DFT results

- Co–Fe–B metallic glass (59 at.% Co, 31 at.% Fe and 10 at.% B): DFT-r2SCAN (remark: a learned potential made the glass; this method failed its lab check) κ_lat at T = 300 K 0.98 W/mK
- MoO₃-II (space group P2₁/m), holes: HSE06 + spin-orbit coupling Seebeck coefficient (1e+18 cm⁻³ doping, 600 K) 739 μV/K, Seebeck coefficient (1e+19 cm⁻³ doping, 600 K) 541 μV/K, Seebeck coefficient (1e+20 cm⁻³ doping, 600 K) 342 μV/K, Seebeck coefficient (1e+21 cm⁻³ doping, 600 K) 148 μV/K
- cesium magnesium iodide (Cs₂MgI₄) (space group I4/mmm): AK13 ε_∞ (isotropic average) 2.805, orientationally averaged refractive index in the long-wavelength limit 1.675, birefringence (n_e − n_o) -0.021
- silver aluminum selenide (AgAlSe₂) (space group P-4m2): r2SCAN+rVV10 energy separation between the two highest valence bands 0.00 eV
- intermetallic NbRuRhIr (space group Pmmm): DFT-r2SCAN ρλ product along the least favorable axis 8.93 ×10⁻¹⁶ Ω m²
- calcium cadmium selenide (Ca₂CdSe₃) (space group Cc), (010) slab: r2SCAN+rVV10 surface ionization potential (IP) 5.78 eV
- Mn7F16 (space group R-3): DFT-HSE06 calculated bandgap energy 1.89 eV
- intermetallic Mg₈Pd₂Sn (space group Imm2): DFT-r2SCAN absorptive part of the interband relative permittivity at 0.5 eV 80, absorptive part of the interband relative permittivity at 0.75 eV 59, absorptive part of the interband relative permittivity at 1 eV 42, absorptive part of the interband relative permittivity at 1.25 eV 33, absorptive part of the interband relative permittivity at 1.5 eV 32, absorptive part of the interband relative permittivity at 2 eV 24
- intermetallic BaAg₂ (space group P6/mmm): DFT-r2SCAN unscreened free-electron (Drude) plasma energy 4.06 eV, smallest principal Drude plasma energy ħω_p 3.26 eV, lowest-energy plasmon 7.64 eV, −ε_1/ε_2 at 633 nm 0.63, opaque-surface solar absorptance α_sol 43 %, daylight transmission at 10 nm thickness 41 %
- intermetallic La₉InSn₂ (space group P4/mmm): DFT-r2SCAN In local moment -0.04 μB
- Yb3Rh2H12 (space group P-3m1): DFT-r2SCAN d_NN(Rh–H) 1.66 Å, d_NN(Yb–H) 2.37 Å
- Hf3ZrN4 (space group P63/mmc): DFT-r2SCAN real part of the dielectric function at 633 nm -14, absorptive part ε_2 of the complex permittivity for 633 nm light 11
- silver chromium niobium sulfide (Ag₂Cr₃NbS₈) (space group C2): DFT-r2SCAN elastic tensor component C11 124 GPa, elastic tensor component C12 66.7 GPa, elastic tensor component C13 61.4 GPa, elastic tensor component C22 121 GPa, elastic tensor component C23 63.2 GPa, elastic tensor component C33 131 GPa
- Sr₆Fe(CN₂)₂N₃ (space group P2₁2₁2): r2SCAN with the gap of HSE06, with independent particles extinction coefficient k of the film at 248 nm 0.83, n (film, λ = 248 nm) 2.11
- intermetallic Pd₃Au₂Zn₂ (space group R-3m): DFT-r2SCAN DOS at E_F with SOC 0.29 per eV per atom
- In₂Ga₂BAs₅ (space group I-4m2), +4.5% strain along the [110] axis, no transverse cell relaxation: GAM lowest Γ-point phonon frequency excluding acoustic modes (imaginary reported as negative) 39.56 cm^-1
- CaZnGaSi₅As₂ (space group P-3m1): DFT-r2SCAN calculated bandgap energy 0.63 eV
- copper indium gallium selenide (Cu₂InGaSe₄) (space group I-4), (102) slab, outermost layer a half layer of Se, subsurface Se: DFT-r2SCAN work function φ 5.06 eV
- intermetallic TiNb₂V (space group F-43m), (110) slab, film 9.0 angstroms in thickness: BEEF-vdW net magnetization 0.38 Bohr magnetons per atom
- intermetallic Au₈Zn₃Ga₂ (space group Cmmm): DFT-r2SCAN absorptive part of the interband relative permittivity at 0.5 eV 158, absorptive part of the interband relative permittivity at 0.75 eV 73, absorptive part of the interband relative permittivity at 1 eV 46, absorptive part of the interband relative permittivity at 1.25 eV 25, absorptive part of the interband relative permittivity at 1.5 eV 14, absorptive part of the interband relative permittivity at 2 eV 6.6
- L12 Pd₃Pb: DFT-r2SCAN modulus of rigidity (G) 49.8 GPa, elastic modulus 134 GPa, ν 0.35, D_calc 13 g cm⁻³, bulk modulus under hydrostatic loading 146 GPa, universal anisotropy 0.26; vs experiment: density = 13.32 g/cm³ (synthetic)
- AuSn3Sb2 (space group Immm): r2SCAN+rVV10 CIELAB lightness 92, CIE 1976 a* coordinate 0.00, CIE b* 0.00, C* (CIELAB color) 0.00
- CuSeO₃ (space group P2₁/c): r2SCAN+rVV10 shifted to the HSE06 gap direct absorption onset at α = 1 μm⁻¹ 3.68 eV, calculated onset energy in excess of the band gap E_g 0.00 eV, direct absorption onset at α = 10 μm⁻¹ 3.71 eV, direct-transition absorption coefficient α(589 nm) 0.00 per μm, maximum theoretical PV efficiency for a 0.5-micrometer-thick absorber (direct absorption only) 0.6 %
- intermetallic PtAu₂In₂Bi₂ (space group C2/m): r2SCAN+rVV10 optical reflectivity R at 450 nm 67 %, optical reflectivity R at 550 nm 70 %, optical reflectivity R at 633 nm 69 %, optical reflectivity R at 650 nm 69 %
- Sc4CoRh3 (space group Pmmm): DFT-r2SCAN elastic tensor component C11 236 GPa, elastic tensor component C12 93.0 GPa, elastic tensor component C13 89.8 GPa, elastic tensor component C22 213 GPa, elastic tensor component C23 94.0 GPa, elastic tensor component C33 212 GPa
- iron sulfide (Fe₄S₅) (space group P4/n): r2SCAN+rVV10 largest sphere-integrated spin magnetic moment 3.07 μB, energy of the most stable non-altermagnetic spin configuration with respect to the most stable altermagnetic one -55 meV per magnetic atom
- Co2(SO4)3 (space group Pbcn): r2SCAN+U shifted to the HSE06 gap calculated onset energy in excess of the band gap E_g 0.08 eV, direct absorption onset at α = 10 μm⁻¹ 2.71 eV, direct-transition absorption coefficient α(589 nm) 0.00 per μm, maximum theoretical PV efficiency for a 0.5-micrometer-thick absorber (direct absorption only) 10.2 %
- TiNi2Si3 (space group I4/mmm): r2SCAN+rVV10 (remark: doubtful: it includes the strain energy of another functional's geometry) formation energy per atom -0.55 eV per atom
- wurtzite BN, shear strain of +0.75% between the [11-20] and [1-100] directions: DFT-HSE06 calculated E_g (direct) 10.01 eV, strain energy per atom 0.439 meV per atom, stress in shear 3.216 GPa; vs experiment: BN (hexagonal (h-BN), P63/mmc): smallest direct gap = 6.45 eV (film, doped, 300 K, photocurrent excitation spectroscopy)
- CrVMoO6 (space group P42nm): r2SCAN+U shifted to the HSE06 gap RI (long-wavelength limit) 2.93, high-frequency dielectric constant 8.58, refractive index n (λ = 589 nm) 3.76, birefringence in the long-wavelength limit 0.016, Δn(589 nm) 0.883, direct absorption onset at α = 1 μm⁻¹ 1.19 eV
- intermetallic Ca₂La₂Rh (space group P4/mmm): DFT-r2SCAN plasma frequency 2.81 eV, Fermi-surface rms average of v_F 3.58 ×10⁵ m/s, resistivity–mean free path product (ρλ) 24.1 ×10⁻¹⁶ Ω m², lowest Drude plasma frequency 2.67 eV, maximum plasma frequency 2.88 eV, figure of merit ρλ along the optimal transport axis 23.3 ×10⁻¹⁶ Ω m²
- strontium lead tin sulfide (Sr₃Pb₃SnS₈) (space group R-3m): r2SCAN+rVV10 effective mass of electrons 0.49 mₑ